According to r2SCAN+rVV10, C8H6N2 in P2_12_12_1 has a volume of 9.4 Å³/atom. At the r2SCAN level, ZrTaGaC in P-6m2 shows a volume of 15.4 Å³/atom. According to r2SCAN, Sr4SbBr5 in C2/m has a volume of 38.7 Å³/atom. At the r2SCAN+U level, trinickel bis(arsenate) in Cmce shows a volume of 10.5 Å³/atom. Experimentally, it has a volume of 10.51 Å³/atom (diffraction). According to r2SCAN, VMn4Co10Si5 (vanadium manganese cobalt silicide) in R-3m has a volume of 11.0 Å³/atom. According to r2SCAN+rVV10, In6GaBi2 in C2/m has a volume of 27.1 Å³/atom. According to r2SCAN, Y4Cu3In in Pmm2 has a volume of 23.2 Å³/atom. According to SevenNet-l3i5+D3(BJ) (machine-learned potential), Hg4Se2STe in Amm2 has a volume of 30.1 Å³/atom.